formula; symmetry; case; functional; remark; result; experiment
monoclinic Ta3CuS6; Cm; -; r2SCAN; -; "D_calc 7.23 g/cc; cohesive energy E_c 5.67 eV/atom; electronic density of states at the Fermi level N(E_F) 0.489 per eV per atom"; -
hexagonal close-packed Zr; -; under 3 GPa pressure; PBE; -; "mean density of states in a window of roughly ±0.2 eV centred on E_F 1.012 states/eV per atom; avg. Fermi velocity v_F 3.340 10⁵ m/s"; -
cubic BaO; Fm-3m; fixed SrO cell; GLLB-SC; -; directionally averaged hole effective mass (harmonic mean) 0.833 m_e; -
orthorhombic BeRbF3; P2_12_12_1; -; r2SCAN; -; total magnetic moment per atom 0.00 μB/atom; -
monoclinic SnZrS4; P2/m; ultrathin sheet, 2 layers thick; PET-OMat-S+D3(BJ) (machine-learned potential); -; cleavage energy 0.38 J/m²; -
rhombohedral TiAs2S2; R-3m; -; PBEsol with the coupling to phonons; -; linear specific heat coefficient 5.01 mJ/(mol K²); -
tetragonal Ir3Ni; P4/mmm; -; LDA; -; lowest zone-center optical phonon frequency (negative if imaginary) 109.6 1/cm; -
monoclinic NaKSi2O5; P2_1; -; r2SCAN; -; total magnetic moment per atom 0.00 μB/atom; -
monoclinic InBr3; C2/m; -; r2SCAN with spin-orbit coupling; -; "r²SCAN spin-splitting energy ΔE at the VBM 0.000 meV; r2SCAN Rashba coefficient α_R at the valence band maximum 0.00 eV Å; CB-edge spin splitting Δ_c from r2SCAN 0.000 meV; Rashba parameter at the conduction band minimum (r2SCAN) 0.00 eV Å; valence-band-edge valley splitting calculated with r²SCAN 0.000 meV"; -
orthorhombic MnBrCl; Pmn2_1; -; r2SCAN+U+rVV10; -; "largest atomic magnetic moment 4.48 μ_B; saturation magnetisation μ_0M_s 0.00 T; energy by which FM order is favored over the best competing order -29 meV per magnetic atom"; -
orthorhombic Zn2NH2F3; Pnma; -; r2SCAN; -; electronic contribution to the dielectric constant 2.40; -
BiTh2N2; I4/mmm; -; PBE; -; ΔE_f -1.50 eV/atom; -
MoBeB; P63/mmc; -; r2SCAN; -; total magnetic moment per atom 0.00 μB/atom; -
zinc-blende InSb; F-43m; at 2 GPa; PBEsol; without LO-TO splitting; highest phonon wavenumber at q = 0 (without LO–TO splitting) 183 1/cm; InSb (zinc blende, F-43m) at ambient pressure: highest zone-centre phonon 180 cm⁻¹ (Raman spectroscopy)
tetragonal Ag2Pt2ZrCa4; I4/mmm; wavelength: 633, thickness: 10; PBEsol; -; "smallest eigenvalue of the plasma frequency tensor 2.79 eV; plasma frequency anisotropy ω_p,mid/ω_p,max along the principal axes 1; power reflection coefficient at 633 nm 63 %; negative of the ratio of the real to the imaginary part of the permittivity at 633 nm 0.84; lightness L* 79; CIE a* 4"; -
YNiAl2; Cmcm; -; r2SCAN; -; "solar absorptance of a flat surface 44 %; negative of the ratio of the real to the imaginary part of the permittivity at 532 nm 0.10; power reflection coefficient at 532 nm 54 %; visible light transmittance of a film 10 nm thick 24 %; reflectance difference between polarizations at 532 nm 9 points"; -
LuCuMg3S5; Imm2; -; r2SCAN; -; ΔE_f -1.55 eV/atom; -
TaAsBr; R3m; sheet, 2 layers; PBE+D3(BJ); -; cleavage energy 0.65 J/m²; -
monoclinic C4O2N4S2; C2/m; -; r2SCAN+D4; -; average volume per atom 13.9 Å³ per atom; -
tetragonal LiHS; P4_122; -; HSE06; -; theoretical band-gap energy 4.60 eV; -
monoclinic Zn2MgO3; C2/m; uniaxial strain ∥ [100]: +0.8%; PBEsol; -; "maximum first-shell Mg–neighbour separation r_max 2.113 Å; average Poisson strain -0.227 %"; -
rhombohedral Ba2AsCl; R-3m; -; r2SCAN+rVV10; -; "mean refractive index change per unit pressure 41.41 10⁻³ per GPa; maximum stress-optic coefficient 35.1 per TPa; maximum M_2 (longitudinal acoustic mode) 143.58 10⁻¹⁵ s³/kg; highest value of the Brillouin figure n⁷p²/(ρv) 1503 10⁻⁹ m² s/kg"; -
hexagonal SnTl2Pt3; P6_3/mmc; -; r2SCAN+rVV10; -; "D_calc 14.57 g/cc; cohesive energy E_c 4.64 eV/atom; electronic density of states at the Fermi level N(E_F) 0.35 per eV per atom"; -
tetragonal ZnNaP; P4/nmm; uniaxial strain ∥ [001]: +1.5%; PBEsol; doubtful; mean clamped-ion dielectric constant 9.659; -